First-principles data

With r²SCAN+rVV10, we obtain for YZnInTe3 [Pnma, orthorhombic] a nearest neighbours (Zn–Te) of 2.64 Å, a nearest neighbours (Y–Te) of 3.07 Å and a nearest neighbours (In–Te) of 3.40 Å.

Calculations on the point defect O_{i} in CaGe2O5 [Pbam, orthorhombic] with r²SCAN with HSE06 band edges (remark: further charges may be stable) yield a zero phonon line (hole capture at charge -1) of 2.78 eV and a relaxation energy (hole capture at charge -1) of 2.14 eV.

Calculations on the Ge(001)/CuS2 interface with r2SCAN meta-GGA yield an interface energy of 0.11 J/m².

With r2SCAN meta-GGA, we obtain for SnNb6S8 [P-3, trigonal] a mean Bader basin volume (Sn) of 26.8 Å³, a mean Bader basin volume (Nb) of 13.3 Å³ and a mean Bader basin volume (S) of 20.7 Å³.

With r²SCAN with HSE06 band edges, we obtain for the c-BN(110)/Co interface (remark: this method failed its lab check) an electron barrier of 3.06 eV and a hole barrier of 2.72 eV.

With r2SCAN meta-GGA, we obtain for Co3GaAl3 [R-3m, rhombohedral] a nearest neighbours (Co–Al) of 2.44 Å and a nearest neighbours (Co–Ga) of 2.44 Å.

With r2SCAN meta-GGA, we obtain for Al3InN2PAs [Pmm2, orthorhombic] a theoretical band gap of 0.00 eV.

With r²SCAN+rVV10, we obtain for C10H18N4O6 [P-1] a mean electron effective mass of 9.60 electron masses.

Calculations on Na on Ca's site next to interstitial F in CaF2 [Fm-3m] with HSE06 hybrid DFT yield a transition level above valence band (+1/0) of 0.80 eV, a transition level below conduction band (+1/0) of 8.65 eV, a transition level above valence band (0/-1) of 1.48 eV, a transition level below conduction band (0/-1) of 7.97 eV, a transition level above valence band (-1/-2) of 2.57 eV and a transition level below conduction band (-1/-2) of 6.88 eV.

With r²SCAN with HSE06 band edges, we obtain for the point defect Va_{Tl} in TlAlGeS3 [P21/m, monoclinic] (under the most favorable growth conditions for the defect) a formation energy with Fermi level in mid gap of -0.64 eV.

Calculations on La3N2 [R-3m, rhombohedral] with r²SCAN+rVV10 yield a wavelength (dip in reflectance) of 460 nm and a reflectance (dip in reflectance) of 20 %.

Measurements on NaMnO2 (C2/m) find an ordered moment of 2.92 μB (for Mn, neutron powder diffraction). Calculations on α-NaMnO2 [C2/m] with r²SCAN+U yield a largest spin moment within a sphere of 3.32 μB.